Calculated properties

## Nb2Co2GaSb in I-42d
r2SCAN meta-GGA results
single-crystal elastic constant C11: 323 GPa
single-crystal elastic constant C12: 106 GPa
single-crystal elastic constant C13: 105 GPa
single-crystal elastic constant C33: 319 GPa
single-crystal elastic constant C44: 86.1 GPa
single-crystal elastic constant C66: 87.7 GPa

## La3Cu2Zn2As4 in P-3m1
r2SCAN meta-GGA results
ρ × λ (worst axis): 33.5 ×10⁻¹⁶ Ω m²

## BaFe2(PO4)2 in P1, at 300 K
r²SCAN+U results
median phonon mean free path for heat conduction: 12 nm
κ-weighted median phonon speed: 2.6 km/s
median τ_ph (heat carriers): 4.8 ps

## KSn3Cl7 in C2/m
HSE06 hybrid DFT results
theoretical energy band gap: 3.13 eV

## rhombohedral LaAlO3, biaxially strained by +2% in the (10-10) plane
HSE06 hybrid DFT results
lattice constant c: 13.32 Å
calculated density: 6.395 g/cm³
average nearest-neighbor distance: 2.029 Å
minimum distance from O to its nearest neighbors: 1.899 Å
longest O bond length in the first coordination shell: 1.935 Å
strain along the (10-10) plane normal: -1.386 %
experiment: unstrained LaAlO3 (R-3c): a = 5.36, c = 13.086 Å (diffraction); unstrained LaAlO3 (perovskite, R-3c): density = 6.532 g/cm³ (from unit-cell volume)

## LaCrB4 in Pbam
r2SCAN meta-GGA results
maximum spin moment within an atomic sphere: 1.89 Bohr magnetons
min E(other magnetic orders) − min E(altermagnetic orders): -244 meV per magnetic atom

## ScAl3 (111) (Pm-3m) on top of Bi2Se3 (0001) (R-3m)
r²SCAN+rVV10 results
minimum interfacial distance: 2.51 Å
interfacial dipole energy: -0.45 eV

## C10H8CdCl2N2 in C2/c
r²SCAN+rVV10 results
effective mass of electrons at an angle of 5° to the normal of the ab plane: 2.3 m0
m_e* at 5° from a: 8.4 m0
electron m* (∥ b): 18 m0

## Ga2GeO5 in Pnnm
r²SCAN+rVV10 results
calculated density: 4.98 g/cm³
decomposition energy (negative if stable): 37 meV/atom
E_coh: 5.06 eV/atom
experiment: density = 4.98 g/cm³

## Ca3Ag8Al in R3m
r2SCAN meta-GGA results
optical absorption per unit volume of a small spherical particle in water between 400 and 700 nm: 30 μm²/μm³
optical absorption per unit volume of a small spherical particle in water between 700 and 1350 nm: 3.4 μm²/μm³

## BeIn2SnAs2P2 in C2, P = 1 GPa
r2SCAN meta-GGA results
lowest optical phonon frequency at Γ (imaginary shown as negative): 73.47 cm⁻¹

## amorphous Fe–Si–B (66 at.% Fe, 8 at.% Si and 26 at.% B)
r2SCAN meta-GGA results
remark: a learned potential made the glass
mass density (ρ): 6.910 g/cm³
average CN: 11.805
mean bond length: 2.424 Å
per-atom formation energy: -0.040 eV/atom